How well do first-principles methods describe UTeSe (Pnma)?

Net moment: calculated: vdW-DF2 0.673 μB/atom; LDA 0.667 μB/atom; HSE06 0.671 μB/atom; PBEsol+SOC 0.539 μB/atom; PBEsol 0.67 μB/atom; r2SCAN 0.677 μB/atom | lab: 0.54 μB (saturation moment per atom, magnetisation); 0.3 μB (saturation moment per atom, PbCl2 type)